Measurements on BaAgBi (P63/mmc) find a volume of 32.39 Å³/atom (diffraction). BaAgBi (P63/mmc, No. 194) was studied in PET-OMat-S (machine-learned potential), where its volume equals 34 Å³/atom.
Mg3Be2CdTe6 (Cm, No. 8) was studied in r²SCAN, where its volume equals 30 Å³/atom.
La3Au4Si2 (C2/m, No. 12) was studied in r²SCAN, where its volume equals 24 Å³/atom.
Within HSE, HfZrV6Ge4 (Amm2, No. 38) ((001)-plane biaxial strain: -2.4%) is found to have a volume of 15 Å³/atom.
HfZrAl2C2N2 (R-3m, No. 166) was studied in r²SCAN, where its volume equals 12 Å³/atom.
Within PET-OMat-S (machine-learned potential), Mg2CuAlS4 (I-42m, No. 121) is found to have a volume of 21 Å³/atom.
Within r²SCAN, Fe5Pt3 (I4/mmm) is found to have a volume of 14 Å³/atom.
Cu4GaGe (Imma, No. 74) was studied in r²SCAN, where its volume equals 13 Å³/atom.